| Formula | Space group | System | Theory | Mean atomic volume [Å³/atom] | experimental value |
|---|---|---|---|---|---|
| NiB8 | No. 166 | - | r²SCAN | 6.9 | - |
| Ho2UO6 | No. 71 | - | r²SCAN | 12.3 | - |
| Hf3Ru4Al | No. 166 | - | HSE06 | 15.9 | - |
| ordered Ta0.75Nb0.25FeCoGa | No. 215 | - | PET-OMat-S (machine-learned potential) | 13.1 | - |
| MoF3 | R-3c | - | r²SCAN | 14.2 | volume = 14.10 Å³/atom (diffraction) |
| Sc6Pd5Ge | P2/m | - | r²SCAN | 18.0 | - |
| Hf2W3Pt | No. 166 | - | HSE06 | 17.8 | - |
| Hf2CuGe2 | No. 12 | - | r²SCAN | 16.6 | - |
| Ir2AsO5 | No. 71 | - | r²SCAN+rVV10 | 10.3 | - |
| La2BiN | P4/nmm | - | r²SCAN+rVV10 | 27.5 | - |
| ordered In0.25Ga0.75P0.5Sb0.5 | No. 5 | - | PBEsol | 25.2 | - |
| SrAuIn2Ge | I4mm | - | OFR2 | 24.1 | - |
| CMo2 | No. 164 | - | HSE06 | 12.2 | - |
| LuAlH6 | No. 166 | under 6 GPa pressure | HSE06 | 7.6 | - |
| Ag2CdGeS4 | No. 121 | - | r²SCAN | 23.0 | - |
| LaYSc2Au4Al4 | No. 12 | - | r²SCAN | 20.6 | - |
| BaPb2Te3 | No. 164 | biaxial ε_∥ = +0.5%, (0001) plane | r²SCAN | 38.1 | - |
| BaZn2AlSn | No. 107 | - | r²SCAN | 24.1 | - |
| ThPd5Cu2 | I4/mmm | - | r²SCAN | 15.8 | - |
| pyrochlore lanthanum stannate | - | - | HSE06 | 13.9 | - |
| Rb2LiEuBr6 | No. 225 | - | r²SCAN+rVV10 | 32.8 | - |
| ordered Ga0.5Al0.5As | No. 115 | - | AM05 | 22.9 | - |
| KSr2Ta3O9 | No. 194 | - | r²SCAN | 13.4 | - |
| Rh2PdSi3 | No. 62 | - | r²SCAN | 14.1 | - |